DFT results

SrPdSn3 (space group I4mm) by r²SCAN, for the best-conducting or the mean polarisation -> lowest plasmon energy for the most conductive or the average polarisation 12.40 eV
tetragonal TiCaO3 (space group I4/mcm) by LDA+U -> calculated electronic band gap 2.6 eV [experimental value: TiCaO3 (Pnma): band gap = 3.4 eV (ceramic, approximate)]
ordered Mg0.5Zn0.5O (space group P3m1), ε = +3.6% along [0001], all other strain components zero by PBE -> frequency of the lowest Γ-point optical mode (negative values denote imaginary frequencies) 126.6 cm^-1, mean clamped-ion dielectric constant 3.824
CdHg2MgS4 (space group P-4m2) by r2SCAN -> magnetization M 0.0 μB/atom
Zr2NiNaF11 (space group C2/m) by r²SCAN+U -> average volume per atom 14 A^3/atom [experimental value: volume = 13.85 Å³/atom (293 K, diffraction)]
T2-Al2MgC2, -3% uniaxial deformation along [11-20] by LDA (VWN) -> calculated electronic band gap 1.7 eV
Mn2MgSb2 (space group P-3m1) by r2SCAN -> max. atomic moment 4.20 Bohr magnetons, magnetisation μ0M 0.00 T
CsCl-type RuSi (space group Pm-3m), (110) surface, 16.6 Å film by PET-OMAD-S (machine-learned potential) -> surface formation energy 1.8 J/m2
IrAl2Nb (space group P4/mmm) by PBEsol -> incompressibility 192 GPa
rock-salt LaSe by r2SCAN -> average volume per atom 28 A^3/atom [experimental value: volume = 27.60 Å³/atom (diffraction)]
YIr2Si2 (space group I4/mmm) by r2SCAN -> average volume per atom 16 A^3/atom [experimental value: YIr2Si2 (P4/nmm): volume = 16.12 Å³/atom (293 K, diffraction)]
WMoS4, sheet, +0.75% biaxial strain in its plane by GFN1-xTB (tight binding) -> frequency of the lowest Γ-point optical mode (negative values denote imaginary frequencies) 114.2 cm^-1
UTeO6 (space group R-3) by HSE06+D3 -> average volume per atom 14 A^3/atom
tantalum-doped MoSe2 containing 40 mol% MoS2, with a dopant concentration of 10^20.7 cm⁻³, after growth in 10^−4 bar of hydrogen at 1100 °C and anion share 0.3 followed by annealing at 675 °C by r²SCAN (remark: hydrogen from H2 or its compound with the anion, whichever gives it the lower chemical potential; in holes, at the solubility limit) -> doping limit in cm⁻³ (log10) 20.95
Na2MgC2O6 (space group R-3) by r2SCAN -> largest principal value of the r2SCAN BTE lattice thermal conductivity tensor at room temperature 3.53 W m⁻¹ K⁻¹, mean free path above which phonons carry half of the heat at room temperature (Boltzmann transport, r²SCAN) 8.0 nm, Tr(κL)/3 of the isotopically pure material at room temperature (BTE, r2SCAN functional) 3.26 W m⁻¹ K⁻¹
OsFe3N4 (space group I-42m) by r2SCAN -> average volume per atom 11 A^3/atom
A7 Sb, (0001) plane strained biaxially by +2%, remaining dimensions unchanged by SevenNet-0 (machine-learned potential) -> frequency of the lowest Γ-point optical mode (negative values denote imaginary frequencies) 90.08 cm^-1
ScYLi2O4 (space group P2/c) by PBEsol -> calculated electronic band gap 4.3 eV
Al2CaSiO6 (space group P21/c) by r²SCAN, averaged at 300 K -> mean hole effective mass mh* 6.79 m_0
LuSc(BO3)2 (space group R-3) by r2SCAN -> average volume per atom 11 A^3/atom
CrTiP2N6 (space group C2/c) by r2SCAN -> average volume per atom 10 A^3/atom
UMgSr2O6 (space group I4/m) by r2SCAN -> magnetization M 0.0 μB/atom
ordered Ta0.5Nb0.5Mo (space group P2/m) by r2SCAN -> polycrystalline Poisson's ratio ν (Hill average) 0.352, speed of sound (longitudinal, polycrystalline) 5.338 km s⁻¹, vt (polycrystal) 2.550 km s⁻¹, elastic Debye temperature θD 334.2 K
ThPdAg (space group I4/mmm) by PBE -> magnetization M 0.0 μB/atom
ordered GaTe0.5Se0.5 (space group Cm), sheet, 2L by PBE+D3(BJ) -> cleavage energy 0.3 J/m2
O3-CoNaO2 by PBEsol -> incompressibility 153 GPa
C (space group Fd-3m) by GFN1-xTB (tight binding) -> Voigt–Reuss–Hill shear modulus 508.3 GPa, Hill-averaged Young's modulus 1156 GPa, elastic stiffness coefficient c11 1068 GPa, elastic stiffness coefficient c12 261.2 GPa, elastic stiffness coefficient c44 593.3 GPa, polycrystalline Poisson's ratio ν (Hill average) 0.137 [experimental value: shear modulus = 535.7 GPa (295 K, Voigt-Reuss-Hill average of measured elastic constants), Young's modulus = 1000 GPa (diamond, type IIa), C11 = 1076.4 GPa (cubic, 298 K), C12 = 125.3 GPa (diamond, single crystal, GHz-ultrasonic interferometry), C44 = 576 GPa (diamond, 300 K), Poisson's ratio = 0.07 (diamond, CVD)]
HgO (space group P63mc) by rev-vdW-DF2 -> average volume per atom 18 A^3/atom [experimental value: HgO (Imm2): volume = 16.13 Å³/atom (diffraction)]
HgPb2Br6 (space group P-1) by optB86b-vdW -> ΔEf -0.7 eV/atom
TiCu3LiS4 (space group P-43m) by PBE -> average volume per atom 19 A^3/atom
LiSrPo3 (space group Cmcm) by r²SCAN+rVV10, from the Fermi surface -> mean plasma frequency 5.86 eV
CaAl6 (space group P42/mnm), pH: 7 by a Pourbaix diagram (r²SCAN, with tabulated energies of ions and oxides) -> ΔG_pbx (pH 7, 1.23 V) 8.06 eV/atom, fraction of non-O, non-H atoms dissolved or released as gas at pH 7 and 1.23 V 14 %